Calculated properties

crystal & symmetry & system & functional & remark & result & experiment \\
\hline
Ga4SnSe7 & Pc & on the r2SCAN+rVV10 structure & G0W0@r2SCAN & - & theoretical energy band gap 3.02 eV & band gap = 2.55 eV (monoclinic, single crystal) \\
GdUH2I4 & P-6m2 & - & r2SCAN+rVV10 shifted to the HSE06 gap & - & theoretical energy difference ΔE (absorption onset minus band gap) 0.33 eV; photon energy at which the direct absorption coefficient reaches 10 μm⁻¹ 2.12 eV; α at 589 nm (direct transitions only) 8.7 per μm; theoretical maximum power conversion efficiency of a 0.5 μm thick solar cell from direct absorption 20.7 % & - \\
Ti3Ir2PtBe6 & Immm & - & r2SCAN & - & E_form -0.63 eV per atom & - \\
Fr2KInAs2 & Ibam & - & r2SCAN+rVV10 & - & centroid of the occupied As 4s PDOS (E_VBM = 0) -9.40 eV; electron occupation of the 4p subshell per arsenic atom 4.3; centroid of the occupied As 4p PDOS (E_VBM = 0) -1.09 eV & - \\
MgZrO3 & Pnma & - & r2SCAN & - & electron occupation of the 4d subshell per zirconium atom 1.8; centroid of the occupied Zr 4d PDOS (E_VBM = 0) -3.11 eV; electron occupation of the 2p subshell per oxygen atom 5.1; centroid of the occupied O 2p PDOS (E_VBM = 0) -1.99 eV & - \\
alpha-GeTe & R3m & Cl on Te's site, in the growth that favours it most & r2SCAN+rVV10 with HSE06 band edges & further charges may be stable & defect formation enthalpy with the Fermi energy at midgap 1.11 eV & - \\
Ga2O3 & Pbcn & C_O center, 8d site (0.15, 0.39, 0.4) & DD-RSH-CAM & further charges may be stable & transition level ε(+4/-1) measured from the VBM 3.89 eV; transition level ε(+4/-1) measured down from the CBM 1.56 eV; transition level ε(-1/-2) measured from the VBM 4.62 eV; transition level ε(-1/-2) measured down from the CBM 0.83 eV & - \\
ZnBeO2 & I-42d & - & DD-r2SCANH with spin-orbit coupling & - & theoretical energy band gap 6.03 eV & - \\
Sc2Mo & P4/nmm & - & r2SCAN & - & width of the energy range where the principal components of Re ε differ in sign 0.00 eV; avg. Im ε_inter for λ from 800 to 2500 nm 45 & - \\
Li2BaSiSe4 & I-42m & - & r2SCAN+rVV10 & - & vibrational contribution to the free energy at 50 K 35 meV per atom; vibrational contribution to the free energy at 100 K 31 meV per atom; vibrational contribution to the free energy at 200 K 11 meV per atom; vibrational contribution to the free energy at 298 K -18 meV per atom; vibrational contribution to the free energy at 600 K -151 meV per atom; vibrational contribution to the free energy at 1000 K -386 meV per atom & - \\
Fe5B2 & Cmmm & (100) surface, 5.8 Å film & AM05 & - & E_vac − EF 4.07 eV & - \\
Mg2HfO4 & C2/m & - & HSE06 & - & theoretical minimum direct band gap 5.485 eV & - \\
amorphous Ge39Sb10Te51 & - & - & r2SCAN+rVV10 & a learned potential made the glass & mass per unit volume 5.625 g/cm³; modulus of elasticity 26.565 GPa; average number of nearest neighbors per atom 2.913; mean bond length 2.762 Å; energy of formation 0.053 eV per atom & - \\
MnNi2Al3 & P4/mmm & Tl_Al center (13-fold site), 1 out of 12 & LDA & - & electronic density of states near the Fermi level (within about 0.4 eV) 0.508 states/eV per atom; spin polarization near EF -4.15 %; total magnetization of the cell 11.03 Bohr magnetons; maximum spin magnetic moment on a single atom 2.979 Bohr magnetons & - \\
V9Mo & C2/m & - & r2SCAN & - & electric field gradient Vzz at Mo 3.82 ×10²¹ V/m²; EFG asymmetry parameter η at the Mo site 0.13; absolute value of the nuclear quadrupole coupling constant of molybdenum 2.03 MHz; highest Mo NQR frequency 0.607 MHz & - \\
K3HI2 & Pnma & - & r2SCAN+rVV10 & - & rigidity modulus 7 GPa; modulus of elasticity 17 GPa & - \\
cubic CdTe (110)/hexagonal LiO (10-12) heterostructure & - & - & r2SCAN+rVV10 with HSE06 band edges & - & ΔEv (CdTe relative to LiO) 1.48 eV; ΔEc (CdTe relative to LiO) -1.59 eV & - \\
NiBi2/β-Ga2O3 (-201) Schottky contact & - & - & r2SCAN & - & areal energy density of the interface 1.21 J m⁻² & - \\
Sn5O2(PO4)2 & P-1 & - & r2SCAN shifted to the HSE06 gap & - & refractive index (589 nm, 34° from c) 2.01; refractive index (589 nm, 56° from c) 2.07; n(589 nm) at 30° from the a axis 2.10 & - \\
CuIn2Ge2N5 & Cmc21 & - & r2SCAN & - & mean atomic volume 12.8 A^3/atom & - \\
NaZnAlN2 & P21/c & - & r2SCAN & - & theoretical minimum direct band gap 2.22 eV & - \\
AgV3O8 & P21/m & - & HSE06 & - & high-frequency dielectric constant 5.19; optical index n 2.28; Δn 0.392; sub-bandgap reflectance 0.152; electronic contribution to the polarizability 20.8 Å³ per formula unit & - \\
HgGaSeCl & P3m1 & - & r2SCAN+rVV10 & - & distance to the convex hull 71 meV per atom; atomization energy per atom 2.65 eV per atom; crystal density 5.76 g/cm³; formation energy per atom including spin-orbit coupling -0.685 eV per atom & - \\
AgSbO3 & Pn-3 & - & HSE06 & - & theoretical energy band gap 1.95 eV & AgSbO3 (ilmenite, R-3): band gap = 2.5 eV (ceramic, 300 K, spectroscopic ellipsometry) \\